Simulation summary

| Formula | Space group | measured | Theory | Result |
|---|---|---|---|---|
| KCuH2 | I4/mcm | - | r²SCAN | mass per unit volume 2.78 g/cm³; energy above the convex hull of competing phases 130 meV per atom; E_coh per atom 2.42 eV per atom |
| rhombohedral CrBr3 | - | optical gap 1.68 eV (4.2 K, optical absorption) | HSE | computed E_g (direct) 3.13 eV |
| MnTeO3 | Pnma | - | a study of an altermagnet's splitting in HSE06 (with r2SCAN+U's k-mesh correction) | mean altermagnetic spin-splitting energy calculated with the HSE06 hybrid functional 0.025 eV |
| silicon containing 10^18.5 boron atoms per cm³ and grown at 1200 °C | - | - | VASP (PBEsol with hybrid band edges) | log₁₀(p/cm⁻³) 18.50; log10 of the solid solubility limit in atoms/cm³ 19.95; dopant chemical potential relative to saturation -0.595 eV |